Compound & Space group & Case & Method & Remark & Result & measured \\
\hline
Fr3Cm(PO4)2 & #164 & - & r2SCAN & - & theoretical energy gap 4.23 eV & - \\
VUAgO6 & #14 & - & r2SCAN & - & average Bader volume of Ag 20.6 Å3; average Bader volume of U 14.1 Å3; average Bader volume of V 7.1 Å3; average Bader volume of O 14.8 Å3 & - \\
PtCr2MoN & #123 & - & r2SCAN & - & CIELAB lightness 78; CIELAB a* 2; CIE 1976 b* coordinate -2; C*_ab 3 & - \\
Pr2Te4O11 & #15 & - & revPBE & 4f levels left out & theoretical energy gap 3.45 eV & - \\
Sn2Ru2Y2C & #12 & - & r2SCAN & metallic, and in good metals electrons carry most of the heat & ratio of bulk to shear moduli (K/G) 2.39; longitudinal sound velocity v_L 4.65 km s⁻¹; transverse wave speed c_T 2.41 km s⁻¹; v_m 2.70 km s⁻¹; Debye temperature θ_D 296 K; minimum lattice thermal conductivity κ_min 0.72 W m-1 K-1 & - \\
GeO2 & #141 & - & PBEsol & - & min. optical phonon freq. at Γ (imag. as negative) 191.4 cm^-1; average ε_∞ 4.038; directionally averaged long-wavelength refractive index 2.010; birefringence n_∥ − n_⊥ relative to the optic axis 0.014 & GeO2 (P42/mnm): electronic permittivity = 4.4 (along c); GeO2 (hexagonal, P3121): size of the birefringence = 0.04; GeO2 (quartz, P3121): refractive index = 1.735 \\
RbBaScSi3O9 & P21/c & Rb on Ba's site, in the growth that favours it most & r²SCAN with HSE06 band edges & further charges may be stable & defect formation energy ΔH_D,q (q = 0, E_F = E_V) 0.78 eV; defect formation energy ΔH_D,q (q = -1, E_F = E_V) 2.31 eV & - \\
Lu4Y3GdO12 & #6 & - & r2SCAN & - & net magnetization 0.35 μ_B/atom & - \\
FrI2F & #123 & - & r²SCAN+rVV10 & - & hull distance 22 meV/atom; mass density 5.34 g/cm3; E_form (SOC) -1.438 eV per atom & - \\
chalcopyrite AlAgS2 & #122 & Al-site Cr & HSE06 & - & (+/0) donor level above the valence band 0.55 eV; (+/0) donor level below the conduction band 2.60 eV; (0/-) acceptor level above the valence band 1.69 eV; (0/-) acceptor level below the conduction band 1.46 eV & - \\
NaMnCO7P & #4 & - & r²SCAN+U & - & d_NN(C–O) 1.21 Å; d_NN(P–O) 1.52 Å; d_NN(Mn–O) 1.86 Å; d_NN(Na–O) 2.26 Å & - \\
WNiO4 & #13 & at 300 K & r²SCAN+U & - & cubic force at classical thermal amplitudes (% of harmonic) 14; four-phonon scattering as a percentage of all scattering of heat-carrying phonons 4; Wigner coherence term as a percentage of total κ_L 3 & - \\
GaMn2ZnO6 & #1 & at 600 K & r²SCAN+U & - & wavenumber below which modes carry 50% of the heat in a polycrystal with 100 nm grains 84 cm^-1; wavenumber below which modes carry 90% of the heat in a polycrystal with 100 nm grains 242 cm^-1 & - \\
Ni3Ca2Si2 & #51 & - & r2SCAN & - & density of states at the Fermi level 0.58 per eV per atom & - \\
RuCoSc6 & #139 & - & r2SCAN & - & R at λ = 450 nm 45 %; R at λ = 550 nm 46 %; R at λ = 633 nm 45 %; R at λ = 650 nm 45 % & - \\
Al6MoNb & #123 & -4.5% uniaxial strain along [001] & HSE06 & - & volume per atom 14.9 Å^3/atom & - \\
β-TiLi3F6 & - & - & r²SCAN+U & - & hull distance 2 meV/atom; mass density 2.92 g/cm3 & - \\
ScFeCsF6 & #5 & - & r²SCAN+U & - & electron DOS effective mass 14 m₀; N_C (300 K) 1.3e+21 cm^-3; energy difference from the first conduction band to the next with the same spin 0.15 eV; energy offset to the CBM of the other spin channel 0.07 eV; valence band DOS mass 31 m₀; valence band effective density of states N_v at 300 K 4.4e+21 cm^-3 & - \\
Cs2GeSe4 & #12 & - & r²SCAN+rVV10 & - & valence-band separation E_v1 − E_v2 0.23 eV & - \\
AuLa2(0 0 1) slab & #62 & - & r2SCAN & on (001), with the saddle 0.06 eV below the gas & activation barrier E_a for dissociative adsorption of NH3(g) calculated with the r2SCAN functional 0.00 eV & - \\
Ca2SCl2 & #166 & - & HSE06 & - & theoretical energy gap 4.86 eV & - \\
Ta2VSiC4 & #160 & - & RPA@r²SCAN & - & ΔE_f -0.26 eV per atom & - \\
Al11Hf5 & #99 & - & r2SCAN & - & average Bader volume of Hf 17.2 Å3; average Bader volume of Al 17.3 Å3 & - \\
Cs6H3IBr2 & #12 & - & r²SCAN+rVV10 & - & theoretical energy gap 3.32 eV & - \\
ordered Sr0.5Ca0.5PbSe2 & #74 & - & HSE06 & - & volume per atom 29.2 Å^3/atom & - \\
MgAl2S4 & Pnma & Fe on Mg's site & r²SCAN with HSE06 band edges & further charges may be stable & photoluminescence linewidth at 300 K for recombination of a conduction-band electron with the defect in charge state +1 0.36 eV & - \\
ordered Ge0.75Si0.25O2 & #65 & - & HSE06 & - & theoretical energy gap 4.40 eV & - \\
CsK2HoP2O8 & #164 & native O interstitial & r²SCAN with HSE06 band edges & - & zero-phonon energy for hole capture at a centre of charge -1 3.66 eV; classical barrier ΔE_b for non-radiative hole capture in the -1 charge state 0.06 eV & - \\
C2/c Y2SiO5(20-1) on I41/a BaAu2O4(112) & - & - & r²SCAN+rVV10 with HSE06 band edges & - & valence band offset ΔE_v (positive if lower in the substrate) -0.84 eV; conduction band offset ΔE_c (positive if lower in the substrate) 2.72 eV & - \\
double perovskite TaInSr2O6 & - & Ta antisite on the In site & r²SCAN with HSE06 band edges & further charges may be stable & PL FWHM (300 K, hole capture, initial charge +1) 0.64 eV & - \\
C12H12N4O7 & #4 & - & r²SCAN+rVV10 & - & electron effective mass along b 8.8 m₀ & - \\
monoclinic ZrO2 & P21/c & Al on Zr's site next to Ta on Zr's site & HSE06 & the host may rearrange around Al_Zr–Ta_Zr(+2); the host may rearrange around Al_Zr(+1) & E_b (energy cost of separating the pair) for Al(Zr) (q = +1) + Ta(Zr) (q = +1) → (Al(Zr)-Ta(Zr)) (q = +2) -0.02 eV & - \\